Simulation summary

| Formula | Space group | System | measured | Theory | Result |
|---|---|---|---|---|---|
| weberite-type Ag2MgInF7 | - | neutral missing Ag atom, 4c position, (x, y, z) = (0.25, 0.25, 0.25), silver-rich environment | - | r²SCAN | unrelaxed formation energy 1.43 eV; change of net moment 1 μB |
| Ca2MgNi2 | Immm | (001) slab, top layer Ca, then MgNi2 | - | r²SCAN | tensile surface stress averaged over directions 1.2 N/m |
| La3Cu2In3 | C2/m | - | - | r²SCAN | volume 25.9 Å³/atom |
| CsK2RbAu2P2 | Pm | under biaxial strain of -2% in the (001) plane | - | HSE | calculated smallest direct gap 1.456 eV; energy relative to the unstrained cell 1.590 meV/atom; mean in-plane stress, positive in tension -0.411 GPa |
| francisite (BiCu3O2(SeO3)2Cl) | - | - | a = 6.354, b = 9.63, c = 7.22 Å (diffraction, on the paper's own axes) | r2SCAN+D4 | lattice constant a 6.303 Å; lattice constant b 9.631 Å; lattice constant c 7.211 Å |
| rhombohedral zinc hexafluorostannate (01-12) on a rhombohedral Sr3P2O8(01-12) substrate | - | - | - | r2SCAN+rVV10 | work of separation 0.864 J/m²; shortest distance across 1.88 Å; interface dipole 1.90 eV |
| GeCl3 | R-3 | at 3 GPa | - | G0W0+BSE | binding energy of the lowest direct exciton 1.210 eV; energy of the lowest bright exciton 5.665 eV; onset of strong absorption (10 per μm) 5.499 eV; reflectance at 589 nm 8.718 %; refractive index at 589 nm 1.838 |
| FePt2Cu | Pmmm | Ni incorporated on the Fe sublattice, 1 out of 8 | - | GGA-PBEsol | lattice constant a 3.559 Å; lattice constant b 3.865 Å; lattice constant c 3.882 Å; mean distance from the doped site to its 12 nearest neighbours 2.661 Å; change in volume per atom -0.397 % |
| tetragonal CsSnBr3 | - | under biaxial strain of +1.5% in the (001) plane | - | r²SCAN | volume 40.1 Å³/atom |
| RbPtOsO6 | Imma | - | - | r²SCAN | site moments (Pt) 0.12 μB |
| Pd2Cu2Sn | C2/m | (110) surface, 10.1 Å film | - | mBEEF | calculated band gap 0.00 eV |
| CaNiUS3 | Cmcm | - | - | r²SCAN | field gradient Vzz (Ca) 1.69 ×10²¹ V/m²; field gradient's asymmetry (Ca) 0.79; quadrupole coupling size (Ca) 1.67 MHz; highest NQR line (Ca) 0.334 MHz; field gradient Vzz (Ni) -1.73 ×10²¹ V/m²; field gradient's asymmetry (Ni) 0.00 |